Computed values

MnCo3Al2Ga2 (P4/mmm), 4 + 4 superlattice | PET-OMat-S (machine-learned potential) | elastic constant C44: 113.1 GPa | Poisson's ratio νH in the Hill approximation: 0.294 | polycrystalline longitudinal sound velocity: 5.948 km/s | speed of sound (shear waves, polycrystal): 3.211 km/s | Debye temperature from elastic constants: 464.2 K
BNi₂ (I4/mcm), +1.2% uniaxial strain along [001] | DFT (r2SCAN) | a: 4.912 Å | unit-cell parameter c: 4.264 Å | crystal density: 8.277 g cm⁻³ | mean distance to the closest neighbouring atom: 2.112 Å | distance from nickel to the closest atom in its first coordination shell: 2.112 Å | maximum first-shell Ni–neighbour separation r_max: 2.708 Å; vs lab value: unstrained BNi2 (CuAl2 type, I4/mcm): a = 4.99, c = 4.244 Å, density = 7.9 g/cm³
F₇VY (P2₁/c) | r²SCAN+U | Vzz(Y): 4.96 ×10²¹ V/m² | η of the EFG at Y: 0.75 | Vzz(V): 8.31 ×10²¹ V/m² | η of the EFG at V: 0.05 | V quadrupolar coupling magnitude: 10.4 MHz | maximum vanadium nuclear quadrupole resonance (NQR) frequency: 2.24 MHz
MgO₆Pb₂W(110) surface (Pa3̄) | DFT (r2SCAN) | surface formation energy: 0.75 J/m^2
WS₂ (0001)/P (010) heterojunction | r²SCAN+rVV10 with HSE06 band edges | VBO (film relative to the substrate): -0.878 eV | CBO (film relative to the substrate): 0.233 eV
CsS₂Sm (P6₃/mmc), free holes | hybrid DFT (HSE06) | thermoelectric power at 900 K and a carrier density of 1e+18 cm⁻³: 773 uV/K | thermoelectric power at 900 K and a carrier density of 1e+19 cm⁻³: 575 uV/K | thermoelectric power at 900 K and a carrier density of 1e+20 cm⁻³: 378 uV/K | thermoelectric power at 900 K and a carrier density of 1e+21 cm⁻³: 194 uV/K
C14 Al₂Hf (P6₃/mmc) | r²SCAN+SOC (remark: The undoped crystal's own electrons and holes change the coefficient by 10 μV/K or more up to 10²¹ per cm³ at 300 K, up to 10²¹ at 600 K and up to 10²¹ at 900 K, and the second set's often at heavier doping and lower temperature too. Those values, of which some even have their sign reversed, hang on the overlap, and on giving electrons and holes the same relaxation time. HSE06 gives these bands no gap) | thermoelectric power of the undoped crystal at 300 K with density-of-states scattering: -26 uV/K | thermoelectric power of the undoped crystal at 600 K with density-of-states scattering: -38 uV/K | thermoelectric power of the undoped crystal at 900 K with density-of-states scattering: -38 uV/K
LiMnO₂ (Pmmn) | r²SCANh | site magnetic moment (max.): 3.23 μB | volume magnetization μ0M: 0.00 T | energy gain of the FM state over the most stable alternative spin configuration: -104 meV per magnetic atom; vs lab value: ordered moment = 3.69 μB (for Mn, 11 K, neutron powder diffraction)
O₃W (P3̄) | DFT (r2SCAN) | ΔEf: -2.23 eV per atom; vs lab value: O3W (yellow, P21/c): formation enthalpy = -200.8 kcal/mol (298 K)
C₂GeTi₄Zn(112̄0) surface (P6̄m2), 6.1 Å film | DFT (PBEsol) | work function φ: 3.28 eV
ZrAu4 (I4/m), +2% biaxial strain in the (001) plane | DFT (r2SCAN) | theoretical energy band gap: 0.00 eV
AlBiCdTe (R3m), temperature: 600, bands: hse06, carriers: electrons, doping: 19 | strained cells' stresses (r²SCAN+rVV10) | P-wave modulus M as provided to AMSET: 70 GPa